- hexagonal nickel nitride, isolated Bi solute atom: DFT-r2SCAN (remark: it replaces Ni; with a chemical potential of 0.0 eV for the replaced atom) heat of solution from its element 3.48 eV
- tetragonal La5GeBi4 (space group I4/m, no. 87): r2SCAN+rVV10 shear modulus 24.3 GPa, Young's modulus 63.4 GPa, Poisson ratio 0.30, density 7.58 g/cm³, hydrostatic bulk modulus 53.8 GPa, universal anisotropy index 2.7
- tetragonal Ba2LiAg3In3Ge (space group P-4m2, no. 115): DFT-PBEsol formation energy -0.29 eV per atom
- trigonal KTlNiF6 (space group P-31c, no. 163): r2SCAN+U shifted to the HSE06 gap onset of direct absorption at 1 per μm 4.40 eV, computed onset above band gap 0.42 eV, onset of direct absorption at 10 per μm 6.07 eV, direct absorption at 589 nm 0.00 per μm, efficiency of an ideal solar cell 0.5 μm thick by direct absorption 0.0 %
- hexagonal LiTaO2 (space group P63/mmc, no. 194), free carriers (electrons): r2SCAN with spin–orbit coupling Seebeck coefficient at 900 K (doping 1e+18 per cm³) -790 μV/K, Seebeck coefficient at 900 K (doping 1e+19 per cm³) -592 μV/K, Seebeck coefficient at 900 K (doping 1e+20 per cm³) -394 μV/K, Seebeck coefficient at 900 K (doping 1e+21 per cm³) -202 μV/K
- orthorhombic Sr2Pd4Sb3 (space group Cmce, no. 64): DFT-r2SCAN formation energy -0.77 eV per atom
- orthorhombic SrCaPd2O6 (space group Amm2, no. 38): DFT-r2SCAN formation energy -1.68 eV per atom
- PdPtAg2 (space group R3m): DFT-r2SCAN reflectance (450 nm) 52 %, reflectance (550 nm) 57 %, reflectance (633 nm) 62 %, reflectance (650 nm) 63 %
- rhombohedral Li3Co4O8 (space group R-3m, no. 166): r2SCAN+U electrons per atom (filled shells, Co 3d) 7.1, band centre from the valence band top (filled shells, Co 3d) -2.41 eV, electrons per atom (filled shells, O 2p) 5.0, band centre from the valence band top (filled shells, O 2p) -3.27 eV
- orthorhombic PrAu2In4 (space group Pnma, no. 62): DFT-r2SCAN states at the Fermi level 0.28 per eV per atom
- γ-nickel: DFT-r2SCAN states at the Fermi level 1.18 per eV per atom
- Te2O5 (space group P21), at 300 K: DFT-r2SCAN median free path (heat carriers) 51 nm, median speed (heat carriers) 2.4 km/s, median lifetime (heat carriers) 20 ps
- Ba4Ga2O7 (space group P21/c): DFT-HSE06 computed band gap 5.04 eV
- AgTi4(PO4)6 (space group P-1), (001) surface, ending in Ti (out of TiO2) over 2 O (out of TiO2) and O, from the bulk band edges: DFT-r2SCAN surface electron affinity 8.25 eV
- orthorhombic La3Si4 (space group Immm, no. 71): DFT-r2SCAN magnetisation 0.042 T, spin polarisation at Fermi level -23 %
- amorphous Y2O3-SiO2-MgO-Al2O3 (34.8 mol% MgO, 20.6 mol% Y2O3 and 8.4 mol% Al2O3, balance SiO2): DFT-HSE06 (remark: a learned potential made the glass) computed gap with tail states 5.522 eV
- tetragonal PdAgAu (space group I4mm, no. 107): DFT-r2SCAN nearest neighbours (Pd–Ag) 2.82 Å, nearest neighbours (Pd–Au) 2.83 Å
- orthorhombic Al4NAs3 (space group Amm2, no. 38): DFT-PBEsol volume 19.1 Å³ per atom
- tetragonal OsIr3Al4 (space group P4/mmm, no. 123): DFT-r2SCAN magnetic moment 0.00 μB per atom
- LiCd4F10 (space group C2/m): DFT-r2SCAN magnetic moment 0.07 μB per atom
- tetragonal NdRh2Si2 (space group I4/mmm, no. 139): DFT-r2SCAN unscreened plasma energy of free electrons 4.26 eV, least unscreened plasma energy over polarisations 3.67 eV, lowest plasmon 2.60 eV, width of clear window above plasmon 0.00 eV, plasmonic quality −ε1/ε2 at 633 nm 0.15, sunlight absorbed by an opaque piece 43 %
- Lu3Bi(BO3)4 (space group R3): derived from HSE06, and from the study of self-trapping (r2SCAN, with the carrier's self-interaction removed), with any spin-orbit correction computed band gap, with any spin-orbit shift, less the depth of the self-trapped electron's level 1.27 eV
- monoclinic tantalum diarsenide (space group C2/m, no. 12): DFT-r2SCAN lattice constant a 9.364 Å, lattice constant b 3.417 Å, lattice constant c 7.799 Å, β of the conventional cell 119.8 °; vs experimental value: a = 9.343, b = 3.386, c = 7.762 Å (monoclinic C2/m, X-ray powder diffraction, on the paper's own axes)
- CsCl-type HoZn: DFT-r2SCAN (remark: 4f levels left out) computed band gap 0.00 eV
- rhombohedral RbCrS2 (space group R3m, no. 160), +2% equibiaxial strain in (10-10): SevenNet-l3i5 (machine-learned potential) lowest optical phonon at the zone centre (negative if imaginary) 67.29 cm⁻¹
- C2H6N4S (space group C2/c): r2SCAN+rVV10 field gradient Vzz (S) 21.2 ×10²¹ V/m², field gradient's asymmetry (S) 0.49, quadrupole coupling size (S) 35.5 MHz, highest NQR line (S) 18.4 MHz
- PbSnSSe (space group R3m), (11-20) surface, 6.3 Å film: MS1 (remark: doubtful: it includes the strain energy of another functional's geometry) surface energy 0.38 J/m²
- orthorhombic Zn2GaNO2 (space group Cmc21, no. 36), (100)-oriented surface, 14.4 Å thick film: DFT-HSE06 computed smallest direct gap 2.770 eV
- Sr3Pd3Sn (space group Cmcm): DFT-r2SCAN field gradient Vzz (Sn) -3.48 ×10²¹ V/m², field gradient's asymmetry (Sn) 0.08
- monoclinic Ga2Se2S (space group Cc, no. 9), holes: r2SCAN with spin–orbit coupling highest power factor over relaxation time (300 K) 9.6 ×10¹⁰ W/(m K² s), highest power factor over relaxation time (600 K) 22 ×10¹⁰ W/(m K² s), highest power factor over relaxation time (900 K) 29 ×10¹⁰ W/(m K² s)
- BaSc2Si3O10 (space group P21/m), F on O's site, site 4f at 0.15 0.61 0.49: DFT-HSE06 (remark: further charges may be stable) transition level above valence band (+1/-1) 5.15 eV, transition level below conduction band (+1/-1) 1.69 eV
- monoclinic Ba3Au2Bi4 (space group C2/m, no. 12): r2SCAN+rVV10 plasma frequency 2.27 eV, rms Fermi velocity 4.46 ×10⁵ m/s, resistivity times mean free path 45.5 ×10⁻¹⁶ Ω m², lowest plasma frequency 0.99 eV, highest plasma frequency 3.02 eV, resistivity times mean free path along best axis 27.3 ×10⁻¹⁶ Ω m²